First-principles data

We ran r²SCAN+rVV10 on tetragonal Mg2NiPdSb2 (P-4m2) and found that its density is 6.55 g/cm^3, its energy above the convex hull of competing phases is -6 meV atom⁻¹, its E_coh per atom is 3.65 eV atom⁻¹ and its DOS at the Fermi level is 0.36 per eV per atom.
We ran DFT-PBEsol on hexagonal diamond Si (+3% biaxial strain in the (10-10) plane, other dimensions held) and found that its strain-induced change in total energy is 24.81 meV atom⁻¹ and its ⟨σ∥⟩ (tension positive) is 6.215 GPa.
We ran PET-OMAD-S (machine-learned potential) on orthorhombic CuGaZn (Pmmm) and found that its softest optical mode frequency at q = 0 (negative if unstable) is 56.05 cm⁻¹.
We ran DFT-r2SCAN on MgSO4 (Cmcm) and found that its density is 3.02 g/cm^3, its energy above the convex hull of competing phases is -79 meV atom⁻¹ and its E_coh per atom is 4.79 eV atom⁻¹. Experiment gives it a density of 2.93 g/cm³. Experiment gives MgSO4 (phase not stated) a cohesive energy of 2708.1 kJ/mol (298.15 K, atomisation enthalpy at 298 K).
We ran r²SCAN+D4 on triclinic Sb2OCl8 (P-1) and found that its atomic volume is 27.7 Å^3/atom.
We ran PET-MAD-S 1.6 (machine-learned potential) on Nb4Al2CN (P-3m1) and found that its softest optical mode frequency at q = 0 (negative if unstable) is 84.61 cm⁻¹.
We ran DFT-r2SCAN on orthorhombic NaHgPO4 (Cmcm) and found that its density is 5.84 g/cm^3, its energy above the convex hull of competing phases is 37 meV atom⁻¹ and its E_coh per atom is 4.18 eV atom⁻¹.
When In2ScGaAl4N8 (Cm) is calculated with DFT-PBE, the density is 4.666 g/cm^3, the mean nearest-neighbour (NN) spacing is 1.948 Å, the lattice parameter along the a axis is 10.76 Å, the lattice parameter b is 6.573 Å, the lattice parameter c is 7.822 Å and the β angle of the conventional unit cell is 133.5 deg.
We ran DFT-HSE06 on rhombohedral BaSn2I6 (R-3m) and found that its calculated energy gap is 2.35 eV.
When hexagonal ThTe (P-6m2) is calculated with r²SCAN, from the Fermi surface, the average plasma frequency ωp is 1.46 eV.
We ran DFT-PBEsol on TaHf2N3 (P-6m2) (on the lattice of TaNb2N3) and found that its mean nearest-neighbour (NN) spacing is 2.199 Å and its average of the 6 shortest interatomic distances from the Hf site is 2.236 Å.
We ran DFT-HSE06 on CaThAs2 (R-3m) (remark: without LO-TO splitting) and found that its highest optical phonon frequency at Γ is 208 cm⁻¹.
We ran DFT-HSE06 on monoclinic Cu2TiO3 (C2/m) and found that its calculated minimum direct band gap is 2.92 eV and its density is 4.69 g/cm^3.
When TaVSn2S6TeSe (P3m1) (+1.6% biaxial strain in the (0001) plane) is calculated with HSEsol, the maximum spin magnetic moment on a single atom is 1.649 Bohr magnetons.
When LiTaNbS4 (P2/m) is calculated with DFT (LDA), the calculated energy gap is 0.00 eV.
When orthorhombic CuBeI3 (C222_1) is calculated with r²SCAN+rVV10, the atomic volume is 29.6 Å^3/atom.
When a 2D slab of CdCl2-type CoCl2 (1 layer) is calculated with r²SCAN+rVV10, the cleaving energy is 0.23 J/m2.
We ran DFT-r2SCAN on WNi2Ir (I4/mmm) and found that its K0 is 298 GPa.
When tetragonal CsAu2P (P4/nmm) is calculated with r²SCAN+rVV10, the density is 8.15 g/cm^3 and the E_coh per atom is 3.42 eV atom⁻¹.
When CaCN2 (R-3m) (-0.75% biaxial strain in the (0001) plane) is calculated with DFT-PBEsol, the lattice parameter along the a axis is 3.629 Å, the lattice parameter c is 14.83 Å, the density is 2.359 g/cm^3, the mean nearest-neighbour (NN) spacing is 1.534 Å, the shortest C–neighbor distance in the first coordination shell is 1.234 Å and the maximum distance from C to its first-shell neighbors is 1.234 Å. In experiments on unstrained CaCN2 (R-3m), a = 3.701, c = 14.714 Å (diffraction) and the density is 2.29 g/cm³ (given as specific gravity).
When rhombohedral K2Fe2Sn3O10 (R3) is calculated with r²SCAN+U, the max. atomic moment is 3.69 Bohr magnetons, the magnetisation μ0M is 0.00 T and the energetic preference for ferromagnetism over the lowest-lying alternative ordering is -111 meV per magnetic atom.
When the (001) face of tetragonal CaMoO4 (I4_1/a) (13.8 Å film) is calculated with HSE06@PBE, the calculated energy gap is 5.21 eV. Experiment gives bulk CaMoO4 (I41/a) a band gap of 3.87 eV (powder, optical band gap).
We ran HSEsol on Zn4TeS3 (I-42m) and found that its calculated energy gap is 2.63 eV.
We ran DFT-PBEsol on LaB6 (Pm-3m) (-0.8% biaxial strain in the (001) plane) and found that its density is 4.877 g/cm^3, its mean nearest-neighbour (NN) spacing is 1.835 Å, its shortest B–neighbor distance in the first coordination shell is 1.634 Å, its maximum distance from B to its first-shell neighbors is 1.749 Å and its out-of-plane strain normal to (001) is 0.091 %. As measured, unstrained LaB6 (Pm-3m) has a density of 4.7 g/cm³.